Computed values

According to r2SCAN meta-GGA, RuBa2LiO6 (space group Fm-3m, #225) has a bulk modulus K of 96 GPa.
According to r2SCAN meta-GGA, Cu3IrCa2Ge4 (space group P-4m2, #115) has a bulk modulus K of 98 GPa.
At the r2SCAN meta-GGA level, Ti4GePN2 (space group P-6m2, #187) shows a bulk modulus K of 190 GPa.
At the r2SCAN meta-GGA level, Ir3Ge7-type Mo3Sb7 shows a bulk modulus K of 116 GPa. In experiments on Mo3Sb7 (Im-3m), the bulk modulus is 112 GPa (cubic, single crystal, 300 K, inelastic x-ray scattering group velocities).
At the r2SCAN meta-GGA level, Nb4FeGe3 (space group I4/mcm) shows a bulk modulus K of 182 GPa.
At the r2SCAN+rVV10 level, C12H19NNiSi (space group P-1, #2) shows a bulk modulus K of 11 GPa.
According to r2SCAN meta-GGA, Pt5Au (space group P4/mmm) has a bulk modulus K of 242 GPa.
According to GGA-PBEsol, Ga2AlIn3P3Sb3 (space group P31m, #157) (using the In3AlGa2As3Sb3 cell parameters) has a bulk modulus K of 45 GPa.